tetragonal Na6Be2O5 (No. 136) was studied in r2SCAN, where its calculated band gap E_g equals 2.6 eV.

Within r²SCAN+U, Ba5Fe3F19 (I4/m) is found to have a formation energy per atom of -3.5 eV atom⁻¹.

Within r2SCAN, CaAlAs (Cmcm) is found to have a density of electronic states at ε_F of 0.055 per eV per atom.

Within r2SCAN, monoclinic NaPrGeS4 (No. 11) (remark: 4f levels left out) is found to have an energy above the convex hull of 11 meV atom⁻¹ and a volumetric mass density of 3.56 g/cm³.

Within HSE06, Ni2VPO7 (Cm) is found to have a wavenumber of the lowest-lying optical phonon at the Brillouin zone centre (negative if imaginary) of 134.1 cm⁻¹.

Within r2SCAN, triclinic Zr4O5N2 (No. 1) is found to have a cell volume per atom of 12 Å³ per atom.

Within r²SCAN+rVV10, orthorhombic La3BSe6 (No. 36) is found to have a mean net atomic charge of La from Bader analysis of 1.85 e, a mean net atomic charge of B from Bader analysis of 0.83 e and a mean net atomic charge of Se from Bader analysis of -1.06 e.

Within r2SCAN, monoclinic Ca3Ag(CO3)4 (No. 5) is found to have a cell volume per atom of 13 Å³ per atom.

Al on La's site next to N on O's site in hexagonal La2O3 (P-3m1) was studied in HSE06 (remark: Al_La–N_O(+5) may not be converged), where its metastable (6+/5+) defect level above the top of the valence band equals 0.14 eV and its metastable (6+/5+) defect level below the bottom of the conduction band equals 5.17 eV.

Within r2SCAN, Zr8Sn2Sb (C2/m) is found to have a reflectance at 450 nm of 51 %, a reflectance at 550 nm of 53 %, a reflectance at 633 nm of 56 % and a reflectance at 650 nm of 57 %.

tetragonal ReGaSi (No. 129) was studied in r2SCAN, where its percent expansion of the a axis for 1% volume expansion equals 0.33 and its percent change in lattice parameter c per 1% change in volume equals 0.34.

A15 V3Si (Pm-3n) (-1.5% uniaxial strain along [111]) was studied in vdW-DF2, where its electronic density of states near the Fermi level (within about 0.2 eV) equals 1.606 states/eV per atom, its energy difference ΔE with respect to the unstrained lattice equals 1.202 meV atom⁻¹ and its uniaxial tensile stress (negative in compression) equals -2.142 GPa.

Ca3LaCr2Ti2O12 (P1) was studied in r²SCAN+U, where its shear modulus equals 107 GPa, its Young's modulus of elasticity equals 269 GPa, its Poisson's ratio σ equals 0.26, its volumetric mass density equals 4.83 g/cm³, its inverse volume compressibility equals 190 GPa and its A^U equals 0.03.

Within HSE06, S_Hg in orthorhombic AgHg2BS4 (No. 31) (remark: further charges may be stable) is found to have a (2+/+) defect level above the top of the valence band of 0.10 eV, a (2+/+) defect level below the bottom of the conduction band of 1.54 eV, a (+/0) defect level above the top of the valence band of 0.43 eV and a (+/0) defect level below the bottom of the conduction band of 1.21 eV.

Within r2SCAN, M'-type dysprosium tantalate (temp. 600 K) is found to have a phonon thermal conductivity of 3.7 W/(m K), a lattice thermal conductivity κ_pure of isotopically pure material of 3.7 W/(m K), a lattice contribution to the thermal conductivity with 100 nm grains of 3.0 W/(m K), a lattice thermal diffusivity of 1.2 mm²/s, a volumetric heat capacity at constant volume of 3.13 MJ/(m³ K) and a heat-capacity-weighted anharmonic phonon linewidth as a percentage of frequency of 4.2.

orthorhombic Hf3Pd4Zn4 (No. 71) was studied in r2SCAN, where its CIE 1976 lightness equals 79, its colour parameter a* equals -1, its CIELAB b* equals 7 and its CIELAB chroma C* equals 8.

Within r²SCAN+rVV10 with HSE06 band edges, a hexagonal Nb2GaC(0001)/hexagonal GaN(10-10) stack (remark: this method failed a lab check: a barrier's change between two metals on one substrate) is found to have an n-SBH of 1.07 eV and a p-SBH of 2.13 eV.

Within PBEsol, monoclinic CoPt7Ge2 (No. 8) is found to have a polycrystalline shear wave velocity of 1.891 km s⁻¹ and a Debye temperature derived from elastic moduli of 254.6 K.

monoclinic AgV3O8 (No. 11) was studied in HSE06, where its calculated band gap E_g equals 2.1 eV.

Within r2SCAN, orthorhombic MgCo6Ge6 (No. 71) is found to have an imaginary part of the interband dielectric function at 0.5 eV of 27, an imaginary part of the interband dielectric function at 0.75 eV of 16, an imaginary part of the interband dielectric function at 1 eV of 19, an imaginary part of the interband dielectric function at 1.25 eV of 24, an imaginary part of the interband dielectric function at 1.5 eV of 19 and an imaginary part of the interband dielectric function at 2 eV of 13.

Within r²SCAN+U+rVV10, tetragonal vanadyl molybdate (No. 85) is found to have a shear modulus of 37 GPa and a Young's modulus of elasticity of 83 GPa.

Within r²SCAN+rVV10, tetragonal ordered Mg0.25Hg0.5Cd0.25Se (No. 121) is found to have a bulk modulus B_0 of 52 GPa.

orthorhombic TiW3 (No. 71) was studied in PBEsol+SOC, where its a-axis resistivity at 300 K equals 9.1 micro-ohm cm, its ρ (I ∥ b) at 300 K equals 12 micro-ohm cm and its ρ (I ∥ c) at 300 K equals 16 micro-ohm cm.

AlB2-type magnesium diboride was studied in PBEsol, Reuss's bound at 300 K, on the crystal relaxed again in that, where its bulk modulus B_0 equals 140 GPa. In the lab, MgB2 (P6/mmm) shows a bulk modulus of 155 GPa (hexagonal MgB2 (AlB2 type), powder, 300 K, synchrotron x-ray diffraction in diamond anvil cell).